First-principles data

Crystal & Symmetry & Case & Method & Result & observed \\
\hline
Tl3TaO4 & Imm2 & - & HSE & volume 22.7 Å³ per atom & - \\
HfZr2Ti3N6 & C2/m & (100) surface, 4.7 Å film & r²SCAN & work function 2.96 eV & - \\
LaBi2O4Cl & P4/mmm & - & HSE06@PBE & theoretical smallest direct gap 2.703 eV & LaBi2O4Cl (P21/c): band gap 2.79 eV (powder, optical absorption edge) \\
ZnSiN2 & R-3m, No. 166 & +1.6% (0001) biaxial strain & PET-OMAD-S (machine-learned potential) & volume 8.7 Å³ per atom & - \\